Task: estimate the PET-OMAD-S (machine-learned potential) result for Al4As3Sb in P3m1, #156.
Answer: entropy at 298.15 K 239.84 J/(mol K)

Q: What does DFT (PBEsol) give for B2 TiRu in Pm-3m?
A: The αV/3 (300 K) is 6.391 ppm/K, the average Grüneisen parameter at 300 K is 1.673, the Cp (300 K) is 46.16 J/(mol K) and the entropy at 298.15 K is 52.40 J/(mol K).

Task: estimate the PBEsol, harmonic, at constant volume result for LaAu2Si2 in I4/mmm, #139 (element: Au).
Answer: harmonic Cv(298 K) from PBEsol 117.0 J/(mol K)

Q: What does a learned potential, quasi-harmonic to first order, at constant pressure, on a structure that the potential relaxed and DFT didn't give for ScCu4P2 in P42/mnm, #136?
A: The heat capacity at constant pressure at 300 K by a learned potential is 164.5 J/(mol K).

Task: estimate the PET-OMAD-S (machine-learned potential) result for defect chalcopyrite zinc aluminum selenide (ZnAl2Se4).
Answer: αV/3 (300 K) 9.275 ppm/K, average Grüneisen parameter at 300 K 0.711, Cp (300 K) 160.79 J/(mol K) and entropy at 298.15 K 231.56 J/(mol K)

Q: What does DFT (PBEsol) give for silver subfluoride (Ag2F) in P-3m1, #164?
A: The lowest Γ-point phonon frequency excluding acoustic modes (imaginary reported as negative) is 81.90 cm^-1, the αV/3 (300 K) is 23.58 ppm/K, the in-plane (⊥ c) coefficient of linear thermal expansion at 300 K is 29.57 ppm/K, the linear expansion coefficient α∥c at 300 K is 11.59 ppm/K, the average Grüneisen parameter at 300 K is 2.558 and the Cp (300 K) is 75.90 J/(mol K).
Measurements on it find a linear thermal expansion coefficient of 23 10⁻⁶/K (295 K, neutron powder diffraction) and a linear thermal expansion coefficient of 28 10⁻⁶/K (in the basal plane, 295 K, neutron powder diffraction).

Task: estimate the PET-OMAD-S (machine-learned potential) result for ZrHg3 in Pm-3m, #221.
Answer: lowest Γ-point phonon frequency excluding acoustic modes (imaginary reported as negative) 58.37 cm^-1, αV/3 (300 K) 15.77 ppm/K, average Grüneisen parameter at 300 K 2.452, Cp (300 K) 101.64 J/(mol K) and entropy at 298.15 K 203.12 J/(mol K)

Task: estimate the PBEsol, harmonic, at constant volume result for KRe3O2N4 in Amm2 (element: K).
Answer: harmonic Cv(298 K) from PBEsol 174 J/(mol K)

Task: estimate the DFT (PBEsol) result for KNbO2 in P63/mmc, #194.
Answer: Cp (300 K) 79.88 J/(mol K), entropy at 298.15 K 74.20 J/(mol K) and direction-averaged n(0) 2.895

Task: estimate the PBEsol+DMFT at 600 K result for CoSeI in Pmmn, #59.
Answer: magnetic-ion character at the poorer band edge in DMFT, set to 0 if gapless or if a wide band determines the gap 0.0 % and electronic heat capacity coefficient by DMFT 3.6 mJ/(mol K²)

Task: estimate the DFT (PBEsol) result for fcc vanadium dihydride (VH2).
Answer: lowest Γ-point phonon frequency excluding acoustic modes (imaginary reported as negative) 1210 cm^-1, αV/3 (300 K) 4.882 ppm/K, average Grüneisen parameter at 300 K 1.124, Cp (300 K) 27.171 J/(mol K) and entropy at 298.15 K 26.853 J/(mol K)

Task: estimate the DFT (PBEsol) result for rock-salt scandium monoselenide (ScSe) in Fm-3m, #225.
Answer: αV/3 (300 K) 14.16 ppm/K, average Grüneisen parameter at 300 K 1.920, Cp (300 K) 49.20 J/(mol K) and entropy at 298.15 K 69.66 J/(mol K)

Task: estimate the DFT (PBEsol) result for KH in Fm-3m (remark: doubtful).
Answer: αV/3 (300 K) 36.35 ppm/K, average Grüneisen parameter at 300 K 1.136, Cp (300 K) 39.18 J/(mol K) and entropy at 298.15 K 50.46 J/(mol K)
Experiment gives it a linear thermal expansion coefficient of 36 10⁻⁶/K (295 K, quoted from Handbook of Physical Quantities) and a heat capacity of 38 J/(mol K) (298 K).

Q: What does DFT (PBEsol) give for InB3P4 in P-43m, #215?
A: The αV/3 (300 K) is 4.138 ppm/K, the average Grüneisen parameter at 300 K is 0.752, the Cp (300 K) is 146.32 J/(mol K) and the entropy at 298.15 K is 132.40 J/(mol K).

Task: estimate the DFT (PBEsol) result for NbP in I41md.
Answer: lowest Γ-point phonon frequency excluding acoustic modes (imaginary reported as negative) 188.7 cm^-1, αV/3 (300 K) 5.223 ppm/K, average Grüneisen parameter at 300 K 1.390, Cp (300 K) 42.74 J/(mol K) and entropy at 298.15 K 41.74 J/(mol K)

Q: What does self-consistent phonons (a learned potential corrected by r²SCAN+rVV10, on DFT's structure as the potential relaxed it when warm) give for lead polonide (PbPo) in Fm-3m, #225 (temperature: 300)?
A: The vibrational contribution to the free energy at 300 K by SCPH with an interatomic potential corrected to the r2SCAN level is -103.9 meV atom⁻¹ and the vibrational entropy at 300 K from SCPH with an r2SCAN-corrected machine-learning potential is 118.4 J/(mol K).